DFT results

* Y4CoCr3O12 (space group P-1): HSE06 high-frequency dielectric constant ε_∞ 4.82, RI 2.20, birefringence Δn 0.036, reflectivity below the band gap 0.140, electronic dipole polarizability 28.9 Å³ per formula unit
* Bi12MnO20 (space group C2): r2SCAN+U theoretical E_g (direct) 1.33 eV, theoretical band gap including spin-orbit coupling 1.26 eV
* ordered GeSe0.75S0.25 (space group P-1), tantalum substitutional on germanium (Ta_Ge), site 2i at 0.24 0.62 0.62: r2SCAN+rVV10 with HSE06 band edges number of unpaired electrons (q = +3) 0.00, number of unpaired electrons (q = +2) 1, number of unpaired electrons (q = +1) 2, number of unpaired electrons (q = -2) 1
* (10-10)-oriented MgCu2 surface (space group P6_3/mmc), 12.8 Å film: r2SCAN surface energy per unit area 1.3 J/m2
* MoS2 (space group P6_3/mmc): r2SCAN and r2SCAN+rVV10 (remark: has imaginary modes) high-frequency dielectric constant ε_∞ 10.3, ε_ionic 0.08, RI 3.22, birefringence Δn 1.627, reflectivity below the band gap 0.276, electronic dipole polarizability 10.7 Å³ per formula unit; vs measured: electronic permittivity = 15.2 (2H, in the basal plane, 298 K, Lorentz oscillator reflectance fit), refractive index = 4.7 (hexagonal, at 589 nm, single value for anisotropic crystal), size of the birefringence = 2.3 (single crystal)
* AuSeO3 (space group P-1): r2SCAN+rVV10 mean Au on-site force constant 331 N/m, mean Se on-site force constant 485 N/m, mean O on-site force constant 249 N/m
* HfPdAu (space group P4/nmm): r2SCAN cell volume per atom 18 Å3/atom
* Fe2CoGe (space group P4/mmm): r2SCAN iron electric field gradient (V_zz) -5.52 ×10²¹ V/m², η of the EFG at Fe 0.45, cobalt electric field gradient (V_zz) -2.79 ×10²¹ V/m², η of the EFG at Co 0.00, size of the Co NMR quadrupolar coupling C_Q 28.4 MHz, highest nuclear quadrupole resonance frequency of cobalt 6.08 MHz
* YVO4 (space group I41/amd), -1% biaxial strain in the (100) plane: PET-OMat-S (machine-learned potential) strain-induced change in total energy 2.616 meV per atom, mean in-plane normal stress in the tension-positive convention -3.117 GPa
* Ca3Si2O7 (space group Ima2): r2SCAN largest component of the Pockels tensor 0.70 pm/V, largest EO figure of merit n³r 3.29 pm/V, highest n³r normalized by the relative permittivity in the field direction 0.41 pm/V
* ZrMoAl (space group Amm2): r2SCAN Im ε_inter at ħω = 0.5 eV 101, Im ε_inter at ħω = 0.75 eV 60, Im ε_inter at ħω = 1 eV 49, Im ε_inter at ħω = 1.25 eV 38, Im ε_inter at ħω = 1.5 eV 33, Im ε_inter at ħω = 2 eV 25
* Hf2Nb3MoN6 (space group Amm2), -3% biaxial strain in the (001) plane, other dimensions held: PBEsol electronic DOS in a window of about ±0.4 eV centered on the Fermi energy 0.345 states/eV per atom, strain-induced change in total energy 49.55 meV per atom, mean in-plane normal stress in the tension-positive convention -26.51 GPa
* (C6H8N4)Cl2 (space group C2/m): r2SCAN+rVV10 electron effective mass at 22° from the normal to the ab plane 1.7 m_0, electron effective mass along b 2.0 m_0, m_e* (3° from [10−1]) 4.7 m_0
* SrSnSe3 (space group Pnma): r2SCAN+rVV10 one-dimensional r.m.s. amplitude of vibration of strontium atoms at 298 K 0.110 Å, one-dimensional r.m.s. amplitude of vibration of tin atoms at 298 K 0.096 Å, one-dimensional r.m.s. amplitude of vibration of selenium atoms at 298 K 0.098 Å
* BaGeTeO6 (space group P-6c2), interstitial H, in the growth that favours it most: r2SCAN with HSE06 band edges (remark: further charges may be stable) formation energy with the Fermi level at midgap 0.48 eV
* C18H28Cl4N4O10S2Zn (space group P-1): r2SCAN+rVV10 elastic stiffness C44 8.9 GPa, elastic stiffness C55 7.4 GPa, elastic stiffness C66 4.8 GPa, elastic stiffness C14 -3.1 GPa, elastic stiffness C15 -7.1 GPa, elastic stiffness C16 0.4 GPa
* CaLaMgSbO6 (space group Pc): a hybrid's calculation of manganese's light (HSE06 ΔSCF on r2SCAN+U's structure, scaled to measurement) Mn²⁺ photoluminescence (PL) energy 1.857 eV
* Ti3Pd2In3 (space group P-62m): r2SCAN shear modulus 56.2 GPa, tensile modulus 146 GPa, Poisson's ratio (μ) 0.30, calculated density 8.03 g/cm3, bulk modulus (K) 119 GPa, universal elastic anisotropy index 0.01
* Nb2Ga3Al4 (space group C2/m): r2SCAN mean Bader basin volume V_Bader of Nb 18.1 Å³, mean Bader basin volume V_Bader of Ga 17.4 Å³, mean Bader basin volume V_Bader of Al 13.9 Å³
* Cs4TlI4Cl (space group I4), +0.8% uniaxial strain along [100]: HSE06 lowest q = 0 optical phonon frequency ν_opt (minus sign if imaginary) 25.37 cm-1
* ZrSnS3 (space group Pnma): PBEsol cell volume per atom 23 Å3/atom; vs measured: volume = 23.63 Å³/atom (295 K, diffraction)
* MgHgCd2S4 (space group I-42m), Eu on Hg's site: r2SCAN+rVV10 with HSE06 band edges emission linewidth at 300 K for electron capture by the +1 charge state 0.28 eV
* Ag2BeGeSe4 (space group I-4), V on Ge's site: r2SCAN with HSE06 band edges transition level ε(+1/0) measured from the VBM 0.41 eV, transition level ε(+1/0) measured down from the CBM 1.29 eV, transition level ε(0/-1) measured from the VBM 0.94 eV, transition level ε(0/-1) measured down from the CBM 0.75 eV
* Zn3InGa3 (space group P6_3/mmc): r2SCAN Zn 3d PDOS at E_F (states/eV/Zn atom) 0.012, In 5s PDOS at E_F (states/eV/In atom) 0.14, In 5p PDOS at E_F (states/eV/In atom) 0.42, Ga 4s PDOS at E_F (states/eV/Ga atom) 0.10, Ga 4p PDOS at E_F (states/eV/Ga atom) 0.35